When TlSrIO6 [P6322, No. 182] is calculated with DFT-r2SCAN, the density is 6.16 g/cm³ and the cohesive energy is 3.66 eV/atom.

When the (0001) Cs surface [P63/mmc, No. 194] (4.4 Å thick film) is calculated with DFT-PBE, the surface energy is 0.1 J/m².

When LuAu2ScO4 [P2/m, No. 10] is calculated with DFT-r2SCAN, the electronic permittivity by r2SCAN is 6.01.

When ThRhH6 [P-6] is calculated with DFT-r2SCAN, the volume is 8 Å³ per atom.

When Sc2C [P-3m1, No. 164] is calculated with DFT-PBE, the volume is 18 Å³ per atom.

We ran DFT-PBEsol on the (11-20) surface of Ga3AsSb2 [P3m1] (6.4 Å film) and found that its calculated smallest direct gap is 0.503 eV.

When W6Co6Si [R-3m, No. 166] is calculated with DFT-r2SCAN, the volume is 13 Å³ per atom.

When ThCr2Si2-type LaCo2Si2 is calculated with PET-OMAD-S (machine-learned potential), the volume is 16 Å³ per atom. Measurements on it find a volume of 16.27 Å³/atom (diffraction).